DFT results

compound & symmetry & system & functional & result & measured \\
\hline
C15H12CrN2O2S2 & P-1 & - & HSE06 & calculated band gap Eg 3.05 eV & - \\
Sr3Ir4Ga4 & I-43m & - & r2SCAN & pressure coefficient dω/dp of the highest optical phonon 6.2 cm-1/GPa; mode gamma of the highest-energy phonon 2.52; minimum phonon Gruneisen parameter with a low-frequency cutoff of 50 cm-1 0.0; K 109 GPa & - \\
CoCr2CuTe6 & Cm & - & r2SCAN+rVV10 & D_calc 6.67 g/cm^3; decomposition energy (negative if stable) 126 meV atom⁻¹; energy of cohesion 3.37 eV atom⁻¹; total DOS at the Fermi energy 0.41 per eV per atom & - \\
Pd6S & P-31c & - & r2SCAN & shear modulus of elasticity 31.7 GPa; Young's modulus E 89.0 GPa; ν 0.40; D_calc 10.4 g/cm^3; modulus of hydrostatic compression 152 GPa; universal anisotropy 2.8 & - \\
Pm-3m LuMg(110) on R-3 La4Ti3O12(10-14) & - & - & r2SCAN+rVV10 & minimum interfacial distance 2.06 Å; dipole-induced potential shift at the interface 1.91 eV & - \\
Al4Au2Sr3 & C2/m & - & r2SCAN & CIE 1976 lightness 83; a* (CIELAB colour) -3; b* value 26; CIE 1976 a,b chroma 26 & - \\
Ba4SrSb3O12 & Im-3m & - & r2SCAN & E_form -2.41 eV atom⁻¹ & - \\
Pd6TaY & P4/mmm & - & r2SCAN & N(EF) 0.33 per eV per atom & - \\
Mg8MoCd7AlSn15As32 & P-4 & - & r2SCAN+rVV10 & D_calc 5.01 g/cm^3; decomposition energy (negative if stable) 41 meV atom⁻¹; energy of cohesion 3.14 eV atom⁻¹ & - \\
6H-perovskite Ba3CaO9Sb2 & - & (100) surface, top layer a half-occupied layer of O, then a half-occupied layer of O and O & r2SCAN & filled surface-state position with respect to the VB maximum 0.54 eV; empty surface state depth below EC 0.45 eV; direction-averaged surface stress (tensile positive) -0.6 N/m & - \\
Al3La2Pt4Sn & P-4m2 & neutral La-on-Al antisite defect (4-fold site), 30-atom simulation cell & r2SCAN & electronic DOS in a window of about ±0.4 eV centered on the Fermi energy 0.532 states/eV per atom & - \\
InN4Sc2Y & P4mm & +2.25% (001) biaxial strain, out-of-plane dimension fixed & LDA & calculated band gap Eg 0.35 eV & - \\
Ba2LaMnSe5 & Cmc21 & - & r2SCAN+rVV10 & distance to the convex hull 76 meV atom⁻¹; energy of cohesion 4.75 eV atom⁻¹; D_calc 5.29 g/cm^3 & - \\
CaN2Zn2 & P-3m1 & structure from r2SCAN relaxation & evGW0 & calculated minimum direct energy gap 2.07 eV & band gap 1.92 eV (trigonal, isostructural to CaMg2N2, ceramic, 300 K, photoluminescence) \\
Zr6Ga2C & P21/c & (011) surface & r2SCAN & specific surface energy 1.59 J/m2 & - \\
Ga2In3Sr3 & Cmcm & - & r2SCAN & ⟨q_Bader⟩(Sr) 1.32 e; ⟨q_Bader⟩(In) -0.78 e; ⟨q_Bader⟩(Ga) -0.81 e & - \\